We ran DFT (LDA) on MgHF in Cmmm, No. 65 (remark: doubtful: it includes the strain energy of another functional's geometry) and found that its energy relative to the Pmn21 order is 5.479 meV/atom.
We ran r²SCAN with HSE06 band edges on V3Pd on amorphous HfO2 (remark: a learned potential made the glass; doubtful) and found that its hole barrier is 3.95 eV.
We ran r²SCAN + SOC on VNi6Pt5 in Immm and found that its orbital moments (spins along b, V) is 0.005 μB and its orbital moments (spins along c, V) is 0.012 μB.
We ran r²SCAN+rVV10 on CsDyZnTe3 in Cmcm, No. 63 and found that its mean on site force constant (Cs) is 26 N/m, its mean on site force constant (Dy) is 98 N/m, its mean on site force constant (Zn) is 73 N/m and its mean on site force constant (Te) is 87 N/m.
We ran r²SCAN+U on Fe2OF3 in Imma and found that its mean Bader basin volume (Fe) is 8.6 Å³, its mean Bader basin volume (O) is 13.7 Å³ and its mean Bader basin volume (F) is 12.9 Å³.
We ran r²SCAN+rVV10 on AgCd2GaSe2S2 in Cm, No. 8 (at a temperature of 300 K) and found that its cubic forces at classical thermal displacements percent of harmonic is 24, its four phonon percent of heat carrying phonons scattering is 31 and its tunnelling percent of conductivity is 10.
We ran DFT-HSE06 on α-Ga4GeO8 in C2/m, No. 12 and found that its electronic permittivity is 3.46, its refractive index is 1.86, its birefringence is 0.074, its reflectance below the gap is 0.091 and its electronic polarisability is 15.2 Å³ per formula unit.
We ran the study of doping limits (r²SCAN+rVV10, against HSE06's band edges) on SrAu2GeSe4 in I222, No. 23 and found that its n-type doping limit below the conduction-band bottom is 0.852 eV.
We ran r²SCAN+rVV10 with HSE06 band edges on monolayer arsenene on 1T-TaSe2 (remark: this method failed a lab check: a barrier's change between two contacts, against spectra) and found that its electron barrier is 1.25 eV and its hole barrier is 0.852 eV.
We ran r²SCAN+rVV10 on SrBi2O4 in C2/m and found that its rms displacement at 298 K (Sr, a) is 0.107 Å, its rms displacement at 298 K (Sr, b) is 0.092 Å, its rms displacement at 298 K (Sr, c) is 0.110 Å, its rms displacement at 298 K (Bi, a) is 0.101 Å, its rms displacement at 298 K (Bi, b) is 0.087 Å and its rms displacement at 298 K (Bi, c) is 0.108 Å.
We ran DFT-r2SCAN on the (321) surface plane of Ti4Ru7As6 in Im-3m, No. 229 and found that its surface energy is 1.60 J/m².
We ran DFT-HSE06 on Rb2Sc2HfTe6 in C2/m and found that its calculated band gap is 1.17 eV.
We ran DFT-r2SCAN on MgBeH4 in I41/a and found that its mass that the first step gives off as H2 is 5.40 %.
When 3R-NbSe2 in R3m is calculated with r²SCAN+rVV10, the plasma frequency is 1.42 eV, the rms Fermi velocity is 2.10 ×10⁵ m/s, the resistivity times mean free path is 63.1 ×10⁻¹⁶ Ω m², the lowest plasma frequency is 1.04 eV, the highest plasma frequency is 1.58 eV and the resistivity times mean free path along best axis is 48.3 ×10⁻¹⁶ Ω m². When NbSe2 (P63/mmc) is measured, the plasma energy is 1.21 eV (along c, conductivity sum rule to 8).
We ran DFT-HSE06 on Ga4AsP3 in I-42m, No. 121 and found that its lowest optical phonon at the zone centre (negative if imaginary) is 99.93 cm⁻¹.
When AuCoCl3 in Cmc21 (on the lattice of AgCoCl3) is calculated with PBEsol+DMFT, the calculated band gap is 2.18 eV.
We ran SOGGA11 on PbSn5Se6 in C2/m, No. 12 (+3.6% [001]/[010] shear strain) and found that its energy relative to the unstrained cell is 4.003 meV/atom and its shear stress is 1.359 GPa.
We ran DFT-r2SCAN on Y11Ni4Al9 in Cmmm, No. 65 and found that its bulk modulus is 74 GPa.
We ran G₀W₀@r²SCAN on CaRhAs2 in Pnma and found that its lifetime of electrons at 2 eV by G0W0 is 5.07 fs, its inelastic mean free path of electrons at 2 eV by G0W0 is 4.2 nm, its inelastic mean free path of electrons at 5 eV by G0W0 is 0.7 nm, its lifetime of holes at 2 eV by G0W0 is 7.0 fs and its inelastic mean free path of holes at 2 eV by G0W0 is 2.3 nm.
We ran r²SCAN+rVV10 on amorphous Si49H40N11 at 1.806 g/cm³ (remark: a learned potential made the glass) and found that its Cahill-Pohl minimum thermal conductivity at 300 K is 1.0 W/(m K), its Cahill-Pohl minimum thermal conductivity at high temperature is 1.2 W/(m K), its longitudinal speed of sound is 5.74 km/s and its transverse speed of sound is 3.34 km/s.
We ran DFT-r2SCAN on Ta5Mo4 in P-3m1 and found that its states at Fermi level with spin-orbit coupling is 0.77 per eV per atom.
We ran DFT-PBEsol on Au3Cu2 in P-3m1, No. 164 (remark: without LO-TO splitting) and found that its highest zone-center phonon frequency is 216 cm⁻¹.
When Ti2S in Pnnm is calculated with DFT-r2SCAN, the rms displacement at 298 K (Ti, a) is 0.063 Å, the rms displacement at 298 K (Ti, b) is 0.063 Å, the rms displacement at 298 K (Ti, c) is 0.063 Å, the rms displacement at 298 K (S, a) is 0.063 Å, the rms displacement at 298 K (S, b) is 0.067 Å and the rms displacement at 298 K (S, c) is 0.061 Å.
We ran r²SCAN with HSE06 band edges on N on O's site in Mg2(BO3)F in Pnma (site 4c at 0.24 0.25 0.0) and found that its unpaired electrons (charge 0) is 1 and its unpaired electrons (charge -1) is 0.00.